Calculated properties

NbFeSn (F-43m, cubic) / r²SCAN / niobium site moment: -0.55 μB / iron site moment: 1.79 μB
Mn2Co4GaGe (R-3m) / r²SCAN / manganese site moment: 3.05 μB / gallium site moment: -0.08 μB / germanium site moment: -0.05 μB
CsIn2NpI6 (R3, rhombohedral) / r²SCAN+U / neptunium site moment: 3.87 μB
CaSc2 (P4/nmm, tetragonal) / r²SCAN / calcium site moment: 0.06 μB
Rh4PdB2 (Ima2, orthorhombic) / r²SCAN / palladium site moment: 0.03 μB
Ta3ReRu (P4/mmm, tetragonal) / r²SCAN / ruthenium site moment: 0.31 μB
Cu2PuCl6 (P21/c, monoclinic) / r²SCAN+U+rVV10 / copper site moment: -0.05 μB / plutonium site moment: 3.97 μB
MnFeZn (I4mm, tetragonal) / r²SCAN / manganese site moment: 3.63 μB / iron site moment: 2.86 μB / zinc site moment: -0.09 μB
Sr2CuMnO3S (P4/nmm, tetragonal) / r²SCAN / manganese site moment: 3.23 μB; vs expt.: ordered moment 2.83 μB (for Mn, neutron powder diffraction)
Sc3GaO (P63/mmc, hexagonal) / r²SCAN / scandium site moment: 0.20 μB / gallium site moment: -0.07 μB
Rb3Mg2PuBr9 (P-3m1, trigonal) / r²SCAN+rVV10 / plutonium site moment: 5.48 μB
Np6PuN12 (R-3) / r²SCAN / neptunium site moment: 1.84 μB / plutonium site moment: 2.93 μB
Rb3LiPu2O6 (C2/m) / r²SCAN / plutonium site moment: 3.60 μB
Na2PbNpCl8 (P2/m, monoclinic) / r²SCAN+rVV10 / neptunium site moment: 2.86 μB
CrAu14Zn (Amm2, orthorhombic) / r²SCAN / chromium site moment: 3.83 μB
EuV2O2F8 (P-1, triclinic) / r²SCAN+rVV10 / europium site moment: 6.31 μB / vanadium site moment: 0.21 μB / oxygen site moment: -0.04 μB
MgHfZrZn (P4mm, tetragonal) / r²SCAN / hafnium site moment: 0.04 μB / zirconium site moment: 0.05 μB
LaCmV2O8 (I-4m2) / r²SCAN / magnetic moment per Cm site: 6.48 μB
CsAmCl3 (P4/mbm, tetragonal) / r²SCAN+rVV10 / americium site moment: 6.50 μB
Mn6Si2B (P-62m, hexagonal) / r²SCAN / silicon site moment: -0.18 μB / boron site moment: -0.28 μB
Yb2Sn2O7 pyrochlore / r²SCAN / ytterbium site moment: 0.90 μB; vs expt.: ordered moment 1.1 μB (for Yb, at 0.052 K, by neutron diffraction, on a powder)
Li3FeF6 (Pna21, orthorhombic) / r²SCAN+U / iron site moment: 4.08 μB
RuPd8 (I4/mmm, tetragonal) / r²SCAN / ruthenium site moment: 2.39 μB
MgCoNi (Imma, orthorhombic) / r²SCAN / magnesium site moment: -0.06 μB / cobalt site moment: 1.86 μB / nickel site moment: 0.52 μB
C28H32Br2CuN8O2 (P-1, triclinic) / r²SCAN+rVV10 / copper site moment: 0.68 μB
NbCo5 (F-43m, cubic) / r²SCAN / niobium site moment: -0.52 μB
Ba2Sr6RhIr (Fm-3m, cubic) / r²SCAN / barium site moment: 0.24 μB / rhodium site moment: 0.21 μB / iridium site moment: 0.14 μB
UBr3Cl (C2/m, monoclinic) / r²SCAN+rVV10 / uranium site moment: 1.92 μB
FeCr2V3(PO4)6 (P1, triclinic) / r²SCAN+U / iron site moment: 3.97 μB
Li2AgMnCl6 (P1, triclinic) / r²SCAN+U / silver site moment: -0.27 μB / manganese site moment: 4.25 μB
La3CuSn2 (Pnma, orthorhombic) / r²SCAN / copper site moment: 0.05 μB
CsNiSbCl6 (P312, trigonal) / r²SCAN+U+rVV10 / nickel site moment: 1.69 μB / chlorine site moment: 0.04 μB